Simulation summary

As measured, Cu2FeSiS4 (Pmn21) has a density of 3.85 g/cm³ (orthorhombic, calculated from X-ray cell). Calculations on wurtz-stannite Cu₂FeSiS₄ with r²SCAN yield an equilibrium volume at 300 K of 18.08 A^3/atom, a theoretical density at a temperature of 300 K of 3.90 g/cm³, a bulk modulus K0 in the static approximation of 85 GPa, an incompressibility at 0 K of 83 GPa, an incompressibility at 300 K of 82 GPa and an isobaric heat capacity at 300 K of 176.8 J/(mol K).
Experiment gives Y2SiO5 (C2/c) a volume of 13.83 Å³/atom (diffraction), a density of 4.54 g/cm³ and a bulk modulus of 108 GPa (polycrystal, impulse excitation). Calculations on Y2SiO5 (space group P21/c) with r²SCAN yield an equilibrium volume at 300 K of 12.62 A^3/atom, a theoretical density at a temperature of 300 K of 4.70 g/cm³, a bulk modulus K0 in the static approximation of 151 GPa, an incompressibility at 0 K of 146 GPa, an incompressibility at 300 K of 145 GPa and an isobaric heat capacity at 300 K of 145.6 J/(mol K).
When BaSrTa2O7 (Immm) is measured, the volume is 14.35 Å³/atom (diffraction). With r²SCAN, we obtain for BaSrTa2O7 (space group Immm) an equilibrium volume at 300 K of 14.60 A^3/atom, a theoretical density at a temperature of 300 K of 7.23 g/cm³, a bulk modulus K0 in the static approximation of 122 GPa, an incompressibility at 0 K of 118 GPa, an incompressibility at 300 K of 115 GPa and an isobaric heat capacity at 300 K of 222 J/(mol K).
Experimentally, Mg4Ta2O9 (P-3c1) has a volume of 10.82 Å³/atom (diffraction). Calculations on corundum-type Mg4Ta2O9 (space group P-3c1) with r²SCAN yield an equilibrium volume at 300 K of 10.90 A^3/atom, a theoretical density at a temperature of 300 K of 6.12 g/cm³, a bulk modulus K0 in the static approximation of 163 GPa, an incompressibility at 0 K of 158 GPa, an incompressibility at 300 K of 155 GPa and an isobaric heat capacity at 300 K of 280 J/(mol K).
Calculations on MnCoGe (space group P3m1, No. 156) with r²SCAN yield an equilibrium volume at 300 K of 12.97 A^3/atom, a theoretical density at a temperature of 300 K of 7.96 g/cm³, a bulk modulus K0 in the static approximation of 123 GPa, an incompressibility at 0 K of 120 GPa, an incompressibility at 300 K of 118 GPa and an isobaric heat capacity at 300 K of 71.7 J/(mol K).
Experimentally, HfMo2 (Fd-3m) has a volume of 17.97 Å³/atom (diffraction). Experimentally, HfMo2 (phase not stated) has a density of 11.5 g/cm³ (approximate). With r²SCAN, we obtain for MgCu2-type HfMo₂ an equilibrium volume at 300 K of 18.03 A^3/atom, a theoretical density at a temperature of 300 K of 11.37 g/cm³, a bulk modulus K0 in the static approximation of 206 GPa, an incompressibility at 0 K of 205 GPa, an incompressibility at 300 K of 203 GPa and an isobaric heat capacity at 300 K of 72.0 J/(mol K).
In the lab, NbSi2 (P6222) shows a volume of 14.60 Å³/atom (diffraction), a density of 5.5 g/cm³ (hexagonal), a bulk modulus of 191.5 GPa (single crystal, resonant ultrasound spectroscopy) and a heat capacity of 64.6 J/(mol K) (298.15 K). Calculations on C40 NbSi2 (space group P6222) with r²SCAN yield an equilibrium volume at 300 K of 14.69 A^3/atom, a theoretical density at a temperature of 300 K of 5.62 g/cm³, a bulk modulus K0 in the static approximation of 182 GPa, an incompressibility at 0 K of 179 GPa, an incompressibility at 300 K of 176 GPa and an isobaric heat capacity at 300 K of 66.0 J/(mol K).
In the lab, Cu2SiS3 (Cmc21) shows a density of 3.81 g/cm³ (high-temperature form). With r²SCAN, we obtain for Cu2SiS3 (space group Cmc21) an equilibrium volume at 300 K of 17.68 A^3/atom, a theoretical density at a temperature of 300 K of 3.93 g/cm³, a bulk modulus K0 in the static approximation of 88 GPa, an incompressibility at 0 K of 86 GPa, an incompressibility at 300 K of 83 GPa and an isobaric heat capacity at 300 K of 132.6 J/(mol K).
Calculations on GaAlN₂ (space group Pmc2₁, No. 26) with r²SCAN yield an equilibrium volume at 300 K of 10.98 A^3/atom, a theoretical density at a temperature of 300 K of 4.71 g/cm³, a bulk modulus K0 in the static approximation of 204 GPa, an incompressibility at 0 K of 199 GPa, an incompressibility at 300 K of 198 GPa and an isobaric heat capacity at 300 K of 65.6 J/(mol K).
Calculations on Cd₈Te₇Se (space group F4̄3m, No. 216) with r2SCAN+rVV10 yield an equilibrium volume at 300 K of 33.95 A^3/atom, a theoretical density at a temperature of 300 K of 5.72 g/cm³, a bulk modulus K0 in the static approximation of 44 GPa, an incompressibility at 0 K of 43 GPa, an incompressibility at 300 K of 43 GPa and an isobaric heat capacity at 300 K of 390 J/(mol K).
Calculations on murdochite-type Mg₆MnO₈ with r2SCAN+U yield an equilibrium volume at 300 K of 9.91 A^3/atom, a theoretical density at a temperature of 300 K of 3.67 g/cm³, a bulk modulus K0 in the static approximation of 152 GPa, an incompressibility at 0 K of 146 GPa, an incompressibility at 300 K of 144 GPa and an isobaric heat capacity at 300 K of 274 J/(mol K).
Experiment gives SrFe4Sb12 (Im-3) a bulk modulus of 91 GPa (filled skutterudite, 300 K, high-pressure synchrotron powder XRD). Calculations on SrFe4Sb12 (space group Im-3) with r²SCAN yield an equilibrium volume at 300 K of 23.39 A^3/atom, a theoretical density at a temperature of 300 K of 7.40 g/cm³, a bulk modulus K0 in the static approximation of 71 GPa, an incompressibility at 0 K of 69 GPa, an incompressibility at 300 K of 65 GPa and an isobaric heat capacity at 300 K of 416 J/(mol K).
As measured, Mg3P2 (Ia-3) has a volume of 21.65 Å³/atom (diffraction) and a density of 2.06 g/cm³ (cubic, anti-Mn2O3 type). Calculations on anti-bixbyite Mg₃P₂ with r²SCAN yield an equilibrium volume at 300 K of 21.91 A^3/atom, a theoretical density at a temperature of 300 K of 2.04 g/cm³, a bulk modulus K0 in the static approximation of 62 GPa, an incompressibility at 0 K of 60 GPa, an incompressibility at 300 K of 60 GPa and an isobaric heat capacity at 300 K of 111.5 J/(mol K).
As measured, FeO (Fm-3m) has a heat capacity of 49.92 J/(mol K) (298 K). As measured, FeO (R-3m) has a volume of 10.07 Å³/atom (8 K, diffraction). As measured, FeO (wüstite, Fm-3m) has a bulk modulus of 153 GPa (298 K, isothermal, K' fixed at 4). As measured, FeO (wüstite, NaCl type, Fm-3m) has a density of 5.7 g/cm³ (iron-deficient Fe1-xO). Calculations on FeO (space group C2/c) with r2SCAN+U yield an equilibrium volume at 300 K of 10.43 A^3/atom, a theoretical density at a temperature of 300 K of 5.72 g/cm³, a bulk modulus K0 in the static approximation of 159 GPa, an incompressibility at 0 K of 154 GPa, an incompressibility at 300 K of 149 GPa and an isobaric heat capacity at 300 K of 42.8 J/(mol K).
With r2SCAN+U, we obtain for Ni₂Mo₃O₈ (space group P6₃mc, No. 186) an equilibrium volume at 300 K of 11.02 A^3/atom, a theoretical density at a temperature of 300 K of 6.18 g/cm³, a bulk modulus K0 in the static approximation of 190 GPa, an incompressibility at 0 K of 184 GPa, an incompressibility at 300 K of 183 GPa and an isobaric heat capacity at 300 K of 239 J/(mol K).
Calculations on SrPtIn₂ (space group Cmcm, No. 63) with r²SCAN yield an equilibrium volume at 300 K of 24.93 A^3/atom, a theoretical density at a temperature of 300 K of 8.53 g/cm³, a bulk modulus K0 in the static approximation of 56 GPa, an incompressibility at 0 K of 55 GPa, an incompressibility at 300 K of 52 GPa and an isobaric heat capacity at 300 K of 100.8 J/(mol K).